DFT results

- SnLa2Se4 in C2/m, No. 12: PET-OMAD-S (machine-learned potential) volume 31.2 Å³/atom
- Mn2ZrF8·6H2O in C2/c, No. 15: r2SCAN+U+rVV10 volume 9.0 Å³/atom
- Ni3Cr in I4/mmm, No. 139: PBEsol volume 10.6 Å³/atom
- ScTe2 in C2/m, No. 12: BEEF-vdW volume 28.0 Å³/atom
- Ga2Ir2Co2FeMn in P-4m2, No. 115: r2SCAN volume 12.8 Å³/atom
- AcGe2 in I41/amd: r2SCAN volume 26.2 Å³/atom
- CoW3 in Pm-3n, No. 223: HSE12s (remark: doubtful) volume 15.1 Å³/atom
- Pt2HfO6 in P-31m, No. 162: BLYP volume 12.0 Å³/atom
- Al3IrHf2 in R-3m, No. 166: OFR2 volume 16.4 Å³/atom
- V2Ba3O7 in I4/mmm, No. 139: r2SCAN volume 13.8 Å³/atom
- Pt10SnPb in Pmma, 2 + 2 superlattice: r2SCAN volume 16.2 Å³/atom
- BaMg10Al2 in Fmmm: r2SCAN volume 23.9 Å³/atom
- GdNbO4 (gadolinium niobate) in C2/c, No. 15: r2SCAN volume 12.7 Å³/atom
- La3Ge5 in P-62m, No. 189: r2SCAN volume 24.9 Å³/atom
- Cd3MgSeTe3 in P3m1, No. 156: LDA volume 31.1 Å³/atom
- AgLaSrSeTe2 in Cmcm, No. 63: PBEsol volume 29.3 Å³/atom
- HgN2I2 in C2/m, No. 12: r2SCAN+rVV10 volume 31.1 Å³/atom
- Li2Rh3 in R-3m, No. 166: PBEsol volume 14.0 Å³/atom
- cubic Laves phase Rh2Sm: HSE06 volume 17.8 Å³/atom [lab value: volume 17.86 Å³/atom (diffraction)]
- D022 Ni3Nb: r2SCAN volume 12.1 Å³/atom [lab value: volume 12.14 Å³/atom (diffraction)]
- BiTe (bismuth monotelluride) in Fm-3m, No. 225: PBEsol volume 32.5 Å³/atom [lab value: volume 33.85 Å³/atom (diffraction)]
- Ga3PtCa4 in Pmm2, No. 25: r2SCAN volume 25.4 Å³/atom
- CoRuO5B in P2_1/c, No. 14: r2SCAN+U volume 10.5 Å³/atom
- MoWTi6C4 in R3m, No. 160: SOGGA volume 12.5 Å³/atom